DFT results

crystal & space group & case & method & remark & result & lab value \\
\hline
B1 lead selenide (PbSe) & - & pressure: 4 GPa & PBE & - & directionally averaged linear coefficient of thermal expansion (CTE) at 300 K 13.42 ppm/K; mean Gruneisen parameter ⟨γ⟩ (300 K) 1.763; isobaric heat capacity at 300 K 50.04 J/(mol K); entropy (298.15 K) 97.24 J/(mol K) & PbSe (Fm-3m) at ambient pressure: heat capacity 50.2 J/(mol K) (298.15 K, evaluated compilation), standard entropy 102.5 J/(mol K) (298 K); PbSe (NaCl type, Fm-3m) at ambient pressure: Grüneisen parameter 1.65; PbSe (cubic, Fm-3m) at ambient pressure: linear thermal expansion coefficient 19.4 10⁻⁶/K (300 K) \\
rock-salt CsBr & Fm-3m & - & PBEsol & - & directionally averaged linear coefficient of thermal expansion (CTE) at 300 K 38.47 ppm/K; mean Gruneisen parameter ⟨γ⟩ (300 K) 1.646; isobaric heat capacity at 300 K 52.36 J/(mol K); entropy (298.15 K) 117.00 J/(mol K) & CsBr (Pm-3m): Grüneisen parameter 1.98, heat capacity 52.9 J/(mol K) (298 K), standard entropy 113.1 J/(mol K) (298.15 K, evaluated compilation); CsBr (cubic, Pm-3m): linear thermal expansion coefficient 47 10⁻⁶/K (273 K) \\
rock-salt sodium fluoride (NaF) & - & - & PBEsol & - & directionally averaged linear coefficient of thermal expansion (CTE) at 300 K 31.79 ppm/K; mean Gruneisen parameter ⟨γ⟩ (300 K) 1.568; isobaric heat capacity at 300 K 47.20 J/(mol K); entropy (298.15 K) 51.24 J/(mol K) & linear thermal expansion coefficient 36 10⁻⁶/K (NaCl type), Grüneisen parameter 1.51 (NaCl structure, from thermal data), heat capacity 46.85 J/(mol K) (298 K), standard entropy 51.11 J/(mol K) (298 K) \\
Nb & Im-3m & - & PBEsol & - & directionally averaged linear coefficient of thermal expansion (CTE) at 300 K 7.320 ppm/K; mean Gruneisen parameter ⟨γ⟩ (300 K) 1.713; isobaric heat capacity at 300 K 25.07 J/(mol K); entropy (298.15 K) 35.56 J/(mol K) & linear thermal expansion coefficient 7.3 10⁻⁶/K (bcc, 298 K), Grüneisen parameter 1.59 (bcc), heat capacity 24.6 J/(mol K) (bcc, 298.15 K), standard entropy 36.4 J/(mol K) (298.15 K, evaluated compilation) \\
AlB2-type tantalum diboride (TaB2) & - & - & PBEsol & - & directionally averaged linear coefficient of thermal expansion (CTE) at 300 K 6.015 ppm/K; mean Gruneisen parameter ⟨γ⟩ (300 K) 1.886; isobaric heat capacity at 300 K 50.25 J/(mol K); entropy (298.15 K) 47.37 J/(mol K) & linear thermal expansion coefficient 8.2 10⁻⁶/K, heat capacity 48.12 J/(mol K) (AlB2 type), standard entropy 44.4 J/(mol K) (298 K) \\
AlN & F-43m & - & PET-OMAD-S (machine-learned potential) & - & directionally averaged linear coefficient of thermal expansion (CTE) at 300 K 3.201 ppm/K; mean Gruneisen parameter ⟨γ⟩ (300 K) 0.765; isobaric heat capacity at 300 K 30.90 J/(mol K); entropy (298.15 K) 21.14 J/(mol K) & AlN (P63mc): linear thermal expansion coefficient 4.3 10⁻⁶/K (ceramic, 298 to 673 K, 99.8% pure), standard entropy 20.2 J/(mol K) (single crystal, 298 K); AlN (wurtzite, P63mc): heat capacity 30.6 J/(mol K) (300 K) \\
TaNb3 & Fm-3m & - & PET-OMAD-S (machine-learned potential) & - & directionally averaged linear coefficient of thermal expansion (CTE) at 300 K 8.107 ppm/K; mean Gruneisen parameter ⟨γ⟩ (300 K) 1.641; isobaric heat capacity at 300 K 97.52 J/(mol K); entropy (298.15 K) 156.20 J/(mol K) & - \\
PdRh$_{3}$ intermetallic & Pm$\bar{3}$m & - & PBEsol & - & directionally averaged linear coefficient of thermal expansion (CTE) at 300 K 8.539 ppm/K; mean Gruneisen parameter ⟨γ⟩ (300 K) 2.322; isobaric heat capacity at 300 K 100.80 J/(mol K); entropy (298.15 K) 130.68 J/(mol K) & - \\
SrCa3 & Pm-3m & - & PBEsol & - & directionally averaged linear coefficient of thermal expansion (CTE) at 300 K 20.86 ppm/K; mean Gruneisen parameter ⟨γ⟩ (300 K) 1.032; isobaric heat capacity at 300 K 103.04 J/(mol K); entropy (298.15 K) 181.44 J/(mol K) & - \\
copper aluminum indium oxide (Cu$_{3}$AlIn$_{2}$O$_{6}$) & C2/m & - & PBEsol & - & directionally averaged linear coefficient of thermal expansion (CTE) at 300 K 4.651 ppm/K; mean Gruneisen parameter ⟨γ⟩ (300 K) 0.751; isobaric heat capacity at 300 K 234.6 J/(mol K); entropy (298.15 K) 262.2 J/(mol K) & - \\
rock-salt RbF & Fm-3m & - & PET-OMAD-S (machine-learned potential) & - & directionally averaged linear coefficient of thermal expansion (CTE) at 300 K 37.05 ppm/K; mean Gruneisen parameter ⟨γ⟩ (300 K) 1.762; isobaric heat capacity at 300 K 50.90 J/(mol K); entropy (298.15 K) 81.06 J/(mol K) & linear thermal expansion coefficient 27.5 10⁻⁶/K (295 K), Grüneisen parameter 1.4 (298 K, thermodynamic Grüneisen parameter), heat capacity 12.6 cal/(mol K) (298 K), standard entropy 75 J/(mol K) (cubic, 298 K) \\
B2 TiRu & Pm-3m & - & PET-OMAD-S (machine-learned potential) & - & directionally averaged linear coefficient of thermal expansion (CTE) at 300 K 7.763 ppm/K; mean Gruneisen parameter ⟨γ⟩ (300 K) 1.789; isobaric heat capacity at 300 K 46.14 J/(mol K); entropy (298.15 K) 53.44 J/(mol K) & - \\
lanthanum yttrium sulfide (LaYS$_{2}$) & P4/mmm & - & PBEsol & - & directionally averaged linear coefficient of thermal expansion (CTE) at 300 K 10.91 ppm/K; mean Gruneisen parameter ⟨γ⟩ (300 K) 1.806; isobaric heat capacity at 300 K 95.40 J/(mol K); entropy (298.15 K) 127.80 J/(mol K) & - \\
zirconium titanium boride (ZrTi$_{2}$B$_{6}$) & R$\bar{3}$m & - & PBEsol & - & directionally averaged linear coefficient of thermal expansion (CTE) at 300 K 4.720 ppm/K; mean Gruneisen parameter ⟨γ⟩ (300 K) 1.304; isobaric heat capacity at 300 K 136.26 J/(mol K); entropy (298.15 K) 90.99 J/(mol K) & - \\
B3 magnesium telluride (MgTe) & - & - & PBEsol & - & directionally averaged linear coefficient of thermal expansion (CTE) at 300 K 3.801 ppm/K; mean Gruneisen parameter ⟨γ⟩ (300 K) 0.356; isobaric heat capacity at 300 K 47.00 J/(mol K); entropy (298.15 K) 77.62 J/(mol K) & MgTe (phase not stated): standard entropy 74.48 J/(mol K) (298.15 K) \\
NaI & Fm-3m & - & PBEsol & - & directionally averaged linear coefficient of thermal expansion (CTE) at 300 K 41.01 ppm/K; mean Gruneisen parameter ⟨γ⟩ (300 K) 1.742; isobaric heat capacity at 300 K 52.08 J/(mol K); entropy (298.15 K) 97.16 J/(mol K) & linear thermal expansion coefficient 44.7 10⁻⁶/K (300 K), Grüneisen parameter 1.66 (NaCl structure, 298 K, thermodynamic), heat capacity 54.4 J/(mol K) (289 to 372 K), standard entropy 98.53 J/(mol K) (298 K) \\
hafnium titanium boride (HfTi$_{2}$B$_{6}$) & R$\bar{3}$m & - & PBE & - & directionally averaged linear coefficient of thermal expansion (CTE) at 300 K 5.028 ppm/K; mean Gruneisen parameter ⟨γ⟩ (300 K) 1.335; isobaric heat capacity at 300 K 138.60 J/(mol K); entropy (298.15 K) 100.08 J/(mol K) & - \\
B4Sb3P & P-43m & - & PET-OMAD-S (machine-learned potential) & - & directionally averaged linear coefficient of thermal expansion (CTE) at 300 K 3.511 ppm/K; mean Gruneisen parameter ⟨γ⟩ (300 K) 0.638; isobaric heat capacity at 300 K 145.76 J/(mol K); entropy (298.15 K) 155.44 J/(mol K) & - \\
AlB2-type TiB2 & P6/mmm & - & PET-OMAD-S (machine-learned potential) & - & directionally averaged linear coefficient of thermal expansion (CTE) at 300 K 5.469 ppm/K; mean Gruneisen parameter ⟨γ⟩ (300 K) 1.348; isobaric heat capacity at 300 K 44.40 J/(mol K); entropy (298.15 K) 27.669 J/(mol K) & linear thermal expansion coefficient 8.1 10⁻⁶/K (AlB2 type), heat capacity 10.58 cal/(mol K) (298 K), standard entropy 28.5 J/(mol K) (hexagonal, 298 K) \\
half-Heusler NbRuSb & F-43m & - & PET-OMAD-S (machine-learned potential) & - & directionally averaged linear coefficient of thermal expansion (CTE) at 300 K 6.797 ppm/K; mean Gruneisen parameter ⟨γ⟩ (300 K) 1.671; isobaric heat capacity at 300 K 71.04 J/(mol K); entropy (298.15 K) 95.13 J/(mol K) & - \\
sodium lithium telluride (Na$_{5}$Li$_{3}$Te$_{4}$) & P$\bar{4}$3m & - & PET-OMAD-S (machine-learned potential) & - & directionally averaged linear coefficient of thermal expansion (CTE) at 300 K 28.23 ppm/K; mean Gruneisen parameter ⟨γ⟩ (300 K) 1.298; isobaric heat capacity at 300 K 295.3 J/(mol K); entropy (298.15 K) 465.5 J/(mol K) & - \\
AlBN$_{2}$ & P$\bar{4}$m2 & - & PET-OMAD-S (machine-learned potential) & - & directionally averaged linear coefficient of thermal expansion (CTE) at 300 K 3.268 ppm/K; mean Gruneisen parameter ⟨γ⟩ (300 K) 0.947; isobaric heat capacity at 300 K 52.68 J/(mol K); entropy (298.15 K) 30.792 J/(mol K) & - \\
magnesium silver gold antimonide (Mg$_{4}$AgAu$_{3}$Sb$_{4}$) & P$\bar{4}$3m & - & PBEsol & - & directionally averaged linear coefficient of thermal expansion (CTE) at 300 K 14.56 ppm/K; mean Gruneisen parameter ⟨γ⟩ (300 K) 1.862; isobaric heat capacity at 300 K 295.9 J/(mol K); entropy (298.15 K) 474.5 J/(mol K) & - \\
rock-salt cesium chloride (CsCl) & - & - & LDA & - & directionally averaged linear coefficient of thermal expansion (CTE) at 300 K 26.17 ppm/K; mean Gruneisen parameter ⟨γ⟩ (300 K) 1.437; isobaric heat capacity at 300 K 50.70 J/(mol K); entropy (298.15 K) 100.12 J/(mol K) & CsCl (Pm-3m): Grüneisen parameter 1.97 (at normal volume (V/V0 = 1)), heat capacity 52.48 J/(mol K) (300 K), standard entropy 101.17 J/(mol K) (298 K); CsCl (cubic, Pm-3m): linear thermal expansion coefficient 45 10⁻⁶/K \\
potassium iodide (KI) & Fm$\bar{3}$m & - & PBEsol & - & directionally averaged linear coefficient of thermal expansion (CTE) at 300 K 41.56 ppm/K; mean Gruneisen parameter ⟨γ⟩ (300 K) 1.605; isobaric heat capacity at 300 K 52.22 J/(mol K); entropy (298.15 K) 106.86 J/(mol K) & linear thermal expansion coefficient 40.8 10⁻⁶/K (293 K), Grüneisen parameter 1.47 (283 K), heat capacity 52.9 J/(mol K) (298 K), standard entropy 106.3 J/(mol K) (298.15 K) \\
Ag & Fm-3m & at 3 GPa & PET-OMAD-S (machine-learned potential) & - & directionally averaged linear coefficient of thermal expansion (CTE) at 300 K 12.67 ppm/K; mean Gruneisen parameter ⟨γ⟩ (300 K) 2.054; isobaric heat capacity at 300 K 24.74 J/(mol K); entropy (298.15 K) 39.59 J/(mol K) & Ag (Fm-3m) at ambient pressure: linear thermal expansion coefficient 19.7 10⁻⁶/K, heat capacity 25.9 J/(mol K); Ag (close-packed, Fm-3m) at ambient pressure: Grüneisen parameter 2.4; Ag (fcc, Fm-3m) at ambient pressure: standard entropy 42.6 J/(mol K) (298 K) \\
fcc Ca & Fm-3m & at 3 GPa & PBEsol & doubtful: the smearing may have much effect on the result & directionally averaged linear coefficient of thermal expansion (CTE) at 300 K 12.11 ppm/K; mean Gruneisen parameter ⟨γ⟩ (300 K) 0.815; isobaric heat capacity at 300 K 25.06 J/(mol K) & Ca (Fm-3m) at ambient pressure: Grüneisen parameter 1.2; Ca (α (A1), Fm-3m) at ambient pressure: linear thermal expansion coefficient 22 10⁻⁶/K (273 to 373 K); Ca (α, fcc, Fm-3m) at ambient pressure: heat capacity 25.31 J/(mol K) (298 K) \\
strontium calcium oxide (Sr$_{3}$CaO$_{4}$) & Pm$\bar{3}$m & - & PBEsol & - & directionally averaged linear coefficient of thermal expansion (CTE) at 300 K 16.89 ppm/K; mean Gruneisen parameter ⟨γ⟩ (300 K) 2.179; isobaric heat capacity at 300 K 183.92 J/(mol K); entropy (298.15 K) 215.44 J/(mol K) & - \\
rock-salt barium oxide (BaO) & Fm$\bar{3}$m & - & PBEsol & - & directionally averaged linear coefficient of thermal expansion (CTE) at 300 K 15.27 ppm/K; mean Gruneisen parameter ⟨γ⟩ (300 K) 1.918; isobaric heat capacity at 300 K 48.24 J/(mol K); entropy (298.15 K) 72.48 J/(mol K) & linear thermal expansion coefficient 17.8 10⁻⁶/K (cubic), Grüneisen parameter 1.598 (rock salt, 296 K), heat capacity 47.3 J/(mol K) (298.15 K), standard entropy 72.05 J/(mol K) (298.15 K) \\
GeC$_{7}$ & P$\bar{4}$3m & - & PET-OMAD-S (machine-learned potential) & - & directionally averaged linear coefficient of thermal expansion (CTE) at 300 K 2.528 ppm/K; mean Gruneisen parameter ⟨γ⟩ (300 K) 1.013; isobaric heat capacity at 300 K 82.64 J/(mol K); entropy (298.15 K) 45.304 J/(mol K) & - \\
rock-salt NbC & Fm-3m & - & PBEsol & - & directionally averaged linear coefficient of thermal expansion (CTE) at 300 K 5.382 ppm/K; mean Gruneisen parameter ⟨γ⟩ (300 K) 1.860; isobaric heat capacity at 300 K 37.32 J/(mol K); entropy (298.15 K) 34.08 J/(mol K) & linear thermal expansion coefficient 7 10⁻⁶/K (approximate), heat capacity 36.9 J/(mol K) (300 K), standard entropy 35.4 J/(mol K) (298 K) \\
beryllium zinc telluride (BeZn$_{3}$Te$_{4}$) & P$\bar{4}$3m & - & PBEsol & - & directionally averaged linear coefficient of thermal expansion (CTE) at 300 K 8.149 ppm/K; mean Gruneisen parameter ⟨γ⟩ (300 K) 0.884; isobaric heat capacity at 300 K 187.52 J/(mol K); entropy (298.15 K) 298.00 J/(mol K) & - \\